formula  space group  system  theory  remark  result  measured
MgHgSe2  P-4m2, No. 115  hydrogen interstitial (H_i)  DD-RSH-CAM  -  (0/+1) CTL above the VBM 1.98 eV; (0/+1) CTL below the CBM 0.01 eV  -
BaTiO3  C2221  -  DFT (r2SCAN)  -  cell volume per atom 13 Å³/atom  BaTiO3 (R3m): volume 12.84 Å³/atom (diffraction)
WFe2 Laves phase  -  -  DFT (r2SCAN)  -  local magnetic moment on W 0.11 μ_B  -
Co5Ti6  Immm, No. 71  -  DFT-PBEsol  -  electronic density of states near the Fermi level (within about 0.4 eV) 1.188 states/eV per atom; Voigt–Reuss–Hill shear modulus 51.56 GPa; aggregate Young's modulus Y (VRH) 140.7 GPa; Voigt-Reuss-Hill Poisson ratio ν_VRH 0.364; longitudinal sound speed in the polycrystalline material 6.052 km/s; aggregate shear-wave velocity VS 2.799 km/s  -
Cs4RbAgO2Te  P4/mmm  -  r2SCAN+D4  -  static k value 9  -
calcium metaniobate (0001) surface  P-3, No. 147  -  DFT (r2SCAN)  -  E_surf 0.8 J/m²  -
CoGaCrO4  P4122, No. 91  -  r2SCAN+U  -  formation energy relative to the convex hull 19 meV per atom; density ρ 5.65 g/cm^3  -
WMoO6  Amm2, No. 38  -  r2SCAN with spin–orbit coupling  -  intrinsic thermopower at 900 K -548 μV K⁻¹  -
cubic GaP(110)/cubic PbS(100) heterointerface  -  -  r2SCAN+rVV10 with HSE06 band edges  -  VBO (GaP − PbS) -0.386 eV; CBO (GaP − PbS) 1.38 eV  -
Sc3NiZn8  R3m, No. 160  -  DFT (r2SCAN)  -  G-modulus 52.6 GPa; Young's modulus 133 GPa; ν 0.26; density ρ 6.37 g/cm^3; hydrostatic bulk modulus 94.1 GPa; universal anisotropic index 0.10  -
MgAg6Al2  C2/c  -  DFT (r2SCAN)  -  average Bader volume per Mg atom 6.1 Å3; average Bader volume per Ag atom 20.6 Å3; average Bader volume per Al atom 11.2 Å3  -
LaScPt2Al  I-4m2, No. 119  -  DFT (r2SCAN)  -  N(EF) 0.83 per eV per atom  -
Y2NICl2  C2/m, No. 12  -  r2SCAN+rVV10  -  N-site Vzz 1.90 ×10²¹ V/m²; asymmetry parameter η of the N EFG tensor 0.49; N NQCC (absolute value) 0.940 MHz; highest ν_NQR(N) 0.821 MHz; I-site Vzz 18.0 ×10²¹ V/m²; asymmetry parameter η of the I EFG tensor 0.33  -
ThNAt  P4/nmm, No. 129  two-dimensional structure, 2 ML  PET-MAD-S 1.6+D3(BJ) (machine-learned potential)  -  cleavage energy 0.4 J/m²  -
OsSbSe  P21/c, No. 14  -  HSE06 with spin–orbit coupling  -  intrinsic charge-carrier density (ni, 900 K) 2.6e+16 cm^-3  -
Ta3AlC4  Pm-3m  -  DFT (r2SCAN)  -  hyperbolic bandwidth 0.00 eV; C* 11; CIELAB lightness 64; a* 4; b* value -10; minimum ħω_p over polarizations 6.49 eV  -
NbO2I  Pnma, No. 62  holes  HSE06 with spin–orbit coupling  -  S at carrier concentration 1e+18 cm⁻³ and T = 900 K 731 μV K⁻¹; S at carrier concentration 1e+19 cm⁻³ and T = 900 K 533 μV K⁻¹; S at carrier concentration 1e+20 cm⁻³ and T = 900 K 336 μV K⁻¹; S at carrier concentration 1e+21 cm⁻³ and T = 900 K 149 μV K⁻¹  -
LaOH  F-43m, No. 216  -  DFT (r2SCAN)  -  average electronic part of the relative permittivity 4.487; long-wavelength index of refraction (isotropic average) 2.118; ne − no 0.000  -
vanadium(IV) oxide  C2/m, No. 12  -  r2SCAN+U  -  formation energy relative to the convex hull 18 meV per atom; density ρ 4.15 g/cm^3  VO2 (P21/c): density 4.654 g/cm³
K2CoF2Br2  C2/m, No. 12  (001) in-plane biaxial strain of -1%  DFT (r2SCAN)  doubtful: the cells may be in different spin or electronic states, so their differences needn't come from the stated change  frequency of the lowest Γ-point optical mode (negative values denote imaginary frequencies) 48.38 1/cm  -
ZnTeO4  P2/c, No. 13  -  DFT (r2SCAN)  -  average Zn Bader charge 1.46 e; average Te Bader charge 3.40 e; average O Bader charge -1.21 e  -
La4GeSbS2  P2/m  -  r2SCAN+rVV10  -  Ge-site Vzz 0.89 ×10²¹ V/m²; asymmetry parameter η of the Ge EFG tensor 0.89; Ge NQCC (absolute value) 4.22 MHz; highest ν_NQR(Ge) 0.656 MHz; Sb-site Vzz 2.39 ×10²¹ V/m²; asymmetry parameter η of the Sb EFG tensor 0.80  -
MgCrBO4  Pnma  at 300 K  r2SCAN+U  -  lattice thermal conductivity κL of an individual 100 nm crystallite along the a axis 6.5 W m⁻¹ K⁻¹; lattice contribution to the thermal conductivity along b within one grain of size 100 nm 16 W m⁻¹ K⁻¹; lattice thermal conductivity κL of an individual 100 nm crystallite along the c axis 16 W m⁻¹ K⁻¹  -
CuHgF4  I4/mcm, No. 140  -  hybrid DFT (HSE06)  -  computed electronic band gap 3.8 eV  -